Computed values

- K7CaLu2B15O30 [R32]: r2SCAN shifted to the HSE06 gap ordinary refractive index at 589 nm 1.55, refractive index at 589 nm for light polarized along c 1.56
- cubic As3Ir [Im-3, #204], germanium substitutional on arsenic: HSE06 E(1-/0) - E_VBM 0.00 eV, E_CBM - E(1-/0) 0.75 eV
- orthorhombic Au5Ga2La [Immm, #71]: r2SCAN bulk resistivity times mean free path along the axis where the product is largest 20.9 ×10⁻¹⁶ Ω m²
- monoclinic AlO8Te2V [P21/c, #14]: HSE06, corrected for spin-orbit coupling calculated min. direct gap 4.31 eV; vs experiment: band gap = 2.9 eV (UV-vis diffuse reflectance)
- monoclinic C12H14AgF6N6Sb [C2/c, #15]: r2SCAN+rVV10 magnetization M 0.00 μB per atom
- C3H7CdCl2NO2 [Pna21]: r2SCAN+rVV10 average electron effective mass 0.87 mₑ
- tetragonal B2IrRhSr [I-4m2, #119]: r2SCAN bulk modulus B 106 GPa
- Y5Co2 [C2/c]: r2SCAN elastic constant C46 -2.4 GPa